First-principles data

Compound & Symmetry & Case & Theory & Remark & Result & experiment \\
\hline
RhCdSn & P4/nmm & - & r²SCAN & - & mean atomic volume 20.0 Å^3/atom & - \\
CaMn4O8 (calcium manganese oxide) & C2/m & - & r2SCAN+U & - & CBM effective mass 1.90 m_0 & - \\
Y-Mg-In compound Y2Mg2In & Cmmm & - & r²SCAN & - & net magnetic moment μ 0.30 μ_B/atom & - \\
BiMgPtO6 (bismuth magnesium platinum oxide) & P4_2nm & - & HSE06 & - & theoretical smallest direct band-gap energy Eg,dir 1.25 eV & - \\
hexagonal MoTe2(0001) covered by hexagonal La(0001) & - & - & r2SCAN+rVV10 with HSE06 band edges & this method failed a lab check: a barrier's change between two metals on one substrate & electron Schottky barrier 0.32 eV; hole Schottky barrier 0.89 eV & - \\
BN & F-43m & +2% biaxial strain in the (111) plane & LDA & - & static k value 6.9 & unstrained BN (F-43m): static permittivity = 7.1 (300 K, infrared reflectivity) \\
InGa4P5 (indium gallium phosphide) & I-4m2 & - & evGW@r2SCAN & - & theoretical Eg^dir 2.340 eV & - \\
FeTa2O7 (iron tantalum oxide) & Cm & - & r²SCAN & - & largest atomic magnetic moment 3.51 Bohr magnetons; magnetisation μ0M 0.00 T; absolute value of the spin polarization at EF 0.00 %; ferromagnetic stabilization energy relative to the lowest competing magnetic order -13 meV per magnetic atom & - \\
Ba2GaSbO & P2_1/m & - & r2SCAN+rVV10 & - & ΔE_hull 60 meV atom⁻¹; cohesive energy 4.27 eV/atom; mass density 5.36 g/cc; heat of formation with spin-orbit effects included -1.647 eV/atom & - \\
NaBr(110) on Bi2O2Se(103) & - & - & r2SCAN+rVV10 with HSE06 band edges & - & valence-band edge of the film above that of the substrate -1.27 eV & - \\
monoclinic lanthanum oxyorthosilicate & - & - & r²SCAN & - & C46 9.4 GPa & - \\
C14H14N2O2S2 & P-1 & - & r2SCAN + spin-orbit coupling & - & energy separation of the spin-split valence bands 0.00 meV; valence-band linear Rashba/Dresselhaus spin-splitting coefficient 0.00 eV Å; spin splitting of the conduction band 0.00 meV; spin-splitting coefficient α for conduction electrons 0.00 eV Å & - \\
CdPt5P (cadmium platinum phosphide) & P4/mmm & lattice fixed to that of MgPt5P & PBEsol & - & lowest zone-center optical phonon frequency (negative if imaginary) 67.53 cm⁻¹ & - \\
Ba5SrMg2Si4O16 & P2 & - & r²SCAN & - & mean atomic volume 13.9 Å^3/atom & - \\
GeF3 & P42/mcm & - & r2SCAN shifted to the HSE06 gap & - & static refractive index n(0) 1.67; clamped-ion dielectric permittivity ε(∞) 2.78; refractive index n (λ = 589 nm) 1.69; optical birefringence (λ → ∞) 0.009; birefringence at 589 nm 0.008; reciprocal dispersive power 38 & - \\
vacancy-ordered double perovskite caesium hafnium iodide & - & - & r2SCAN+rVV10 & - & vibrational contribution to the free energy at 50 K 10 meV atom⁻¹; vibrational contribution to the free energy at 100 K -3 meV atom⁻¹; vibrational contribution to the free energy at 200 K -43 meV atom⁻¹; vibrational contribution to the free energy at 298 K -96 meV atom⁻¹; vibrational contribution to the free energy at 600 K -302 meV atom⁻¹; vibrational contribution to the free energy at 1000 K -636 meV atom⁻¹ & - \\
YPd2Ge2 (yttrium palladium germanide) & I4/mmm & - & optB88-vdW & - & lowest zone-center optical phonon frequency (negative if imaginary) 54.79 cm⁻¹ & - \\
La2Ge3Si & Fmmm & - & r²SCAN & - & width of the hyperbolic frequency range 0.00 eV; average interband contribution to Im(ε) in the 800–2500 nm range 35 & - \\
Ta-Ni-Rh compound TaNi8Rh6 & P-1 & - & r²SCAN & - & bare plasma frequency ωpl 3.15 eV; root-mean-square Fermi velocity 2.23 ×10⁵ m/s; ρλ 13.0 ×10⁻¹⁶ Ω m²; smallest principal plasma frequency 2.91 eV; maximum plasma frequency 3.44 eV; ρ0λ along the best axis 11.4 ×10⁻¹⁶ Ω m² & - \\
Sr3Mg2Ag7 & R-3m & - & r²SCAN & metallic, and in good metals electrons carry most of the heat & Pugh ratio (K/G) 3.10; longitudinal wave velocity 3.41 km s⁻¹; transverse sound velocity 1.62 km s⁻¹; mean sound speed 1.82 km s⁻¹; Debye temp. 190 K; minimum phonon thermal conductivity 0.45 W/(m K) & - \\
SrY2S4 & P2/m & - & r²SCAN & - & CBM effective mass 0.48 m_0 & - \\
wurtzite lithium fluoride & P6_3mc & - & HSE06 & - & theoretical Eg^dir 9.949 eV & LiF (Fm-3m): band gap = 13.7 eV (single crystal, direct) \\
In3YSb2Te6 & Cm & - & r²SCAN & doubtful & mean electronic dielectric constant ε∞ 17.39; zero-frequency electronic refractive index (directional average) 4.171 & - \\
a-LaAlTiNbOx (La:Al:Ti:Nb = 59:22:11:8) & - & - & r2SCAN+rVV10 & a learned potential made the glass & ρ 5.43 g/cc & - \\
Ti5V5Si6 (titanium vanadium silicide) & Amm2 & - & r²SCAN & - & net magnetic moment μ 0.00 μ_B/atom & - \\
Ta-Mn-Al compound Ta4Mn5Al & P4/mmm & - & r²SCAN & - & ρλ along the worst axis 108 ×10⁻¹⁶ Ω m²; transport spin polarization 5 % & - \\
Al7Cr3Te14 & P-3 & scheme: MBD-FI, parts: layers & HSE06 without dispersion (on r2SCAN+rVV10's structures) & - & HSE06 exfoliation energy without dispersion correction -0.7 meV Å⁻² & - \\
Cd-Zn-Pb-Bi compound CdZnPb2Bi4 & I-4 & - & PBEsol & - & DOS near EF (about ±0.2 eV) 0.222 states/eV per atom; modulus of rigidity (Hill average) 10.48 GPa; Hill-averaged Young's modulus 28.65 GPa; second-order elastic constant C11 43.75 GPa; second-order elastic constant C12 31.58 GPa; second-order elastic constant C13 31.51 GPa & - \\
Zn3BeS4 (zinc beryllium sulfide) & P-43m & - & r²SCAN & - & conduction-band Fröhlich electron–phonon coupling constant 0.582; electron-polaron binding energy Eb 28 meV; electron polaron mass 0.28 m_0; hole–LO-phonon Fröhlich coupling αh 1.13; h⁺ polaron binding energy 55 meV; hole polaron effective mass 1.2 m_0 & - \\
Cr-Rh compound CrRh & Pmma & - & r²SCAN & - & longest center-to-vertex distance in the Cr coordination polyhedron 2.732 Å & - \\
Cs2TeOF4 & Cmcm & CB electrons & r2SCAN + spin-orbit coupling & - & max. power factor/τ (T = 300 K) 12 ×10¹⁰ W/(m K² s); max. power factor/τ (T = 600 K) 21 ×10¹⁰ W/(m K² s); max. power factor/τ (T = 900 K) 22 ×10¹⁰ W/(m K² s) & - \\
Cu2VO3(AsO4) & Cc & temperature: 300 & Boltzmann equation in r2SCAN+U & - & r2SCAN+U BTE mode-averaged phonon linewidth normalized by frequency at 300 K 7.04 %; coherence fraction κC/κL at 300 K (r2SCAN+U, BTE) 53.01 % & - \\